Simulation summary

r2SCAN gives Ta8Nb2Al (space group P-1, no. 2) a shear modulus of 51.6 GPa, a Young's modulus of 142 GPa, a Poisson ratio of 0.37, a density of 14.1 g/cm³, a hydrostatic bulk modulus of 187 GPa and a universal anisotropy index of 0.47.
r2SCAN gives Ti4CoAg (space group P4/mmm, no. 123) a shear modulus of 64.8 GPa, a Young's modulus of 167 GPa, a Poisson ratio of 0.29, a density of 6.29 g/cm³, a hydrostatic bulk modulus of 129 GPa and a universal anisotropy index of 0.64.
r2SCAN gives hexagonal Laves phase CaMg2 a shear modulus of 22.6 GPa, a Young's modulus of 54.9 GPa, a Poisson ratio of 0.21, a density of 1.74 g/cm³, a hydrostatic bulk modulus of 31.9 GPa and a universal anisotropy index of 0.13. In experiments on it, the shear modulus is 21.3 GPa (Voigt average from measured stiffnesses), the Poisson's ratio is 0.22 (single crystal, from measured single-crystal elastic constants) and the bulk modulus is 31.4 GPa (Voigt average from measured stiffnesses).
r2SCAN predicts that ScCo2P2 (space group I4/mmm, no. 139) has a shear modulus of 106 GPa, a Young's modulus of 264 GPa, a Poisson ratio of 0.25, a density of 5.89 g/cm³, a hydrostatic bulk modulus of 177 GPa and a universal anisotropy index of 0.05.
r2SCAN gives La2Pd2Si (space group Immm) a shear modulus of 27.6 GPa, a Young's modulus of 75.4 GPa, a Poisson ratio of 0.36, a density of 7.73 g/cm³, a hydrostatic bulk modulus of 92.6 GPa and a universal anisotropy index of 0.58.
r2SCAN gives K6Be4O(CO3)6 (space group R-3, no. 148) a shear modulus of 11.4 GPa, a Young's modulus of 30.4 GPa, a Poisson ratio of 0.34, a density of 2.17 g/cm³, a hydrostatic bulk modulus of 31.3 GPa and a universal anisotropy index of 0.46.
r2SCAN predicts that SrC8 (space group P6/mmm, no. 191) has a shear modulus of 94.0 GPa, a Young's modulus of 232 GPa, a Poisson ratio of 0.24, a density of 2.93 g/cm³, a hydrostatic bulk modulus of 94.0 GPa and a universal anisotropy index of 23.
r2SCAN predicts that CoO2 (space group Pnma) has a shear modulus of 94 GPa and a Young's modulus of 235 GPa.